Computed values

Crystal  Space group  System  Theory  Average volume per atom [Å^3/atom]  measured
CdGa2SnP4  I-42m  -  r2SCAN+rVV10  22.5  -
Cd₄Hg₃S₆Se  R3m  -  PBEsol  25.6  -
Pb2ZrTiO6  P4mm  -  r2SCAN+rVV10  13.6  -
MnP₂O₇  P2₁/c  -  r2SCAN+U  11.6  -
TaMn4Ru  F-43m  +2% biaxial strain in the (111) plane  r2SCAN  12.4  -
Co₂AsTe₂  P6₃/mmc  -  r2SCAN+rVV10  18.9  -
La2YCu2Al7  R-3m  -  r2SCAN  19.4  -
La6GeTe3S2  C2/m  +1.2% uniaxial strain along [010]  PBEsol  29.4  -
Ba₂CaCu₂MoO₈  P4/mmm  -  r2SCAN  13.1  -
uranium trialuminide  Pm3̄m  -  r2SCAN+D3  19.4  volume 19.23 Å³/atom (diffraction)
Ba5LaPt4  C2/m  -  r2SCAN  37.9  -
RhNiAgTi₃  Amm2  -  MACE-MPA-0 (machine-learned potential)  15.3  -
Cu₃In  Pm3̄m  -  LDA  13.3  -
Cd₃HgZn₂S₆  P3m1  -  optB88-vdW  24.4  -
antifluorite lithium selenide  -  -  r2SCAN+rVV10  17.7  volume 18.05 Å³/atom (diffraction)
Ag₃P₁₁  Cm  -  PET-OMat-S (machine-learned potential)  20.8  volume 20.31 Å³/atom (diffraction)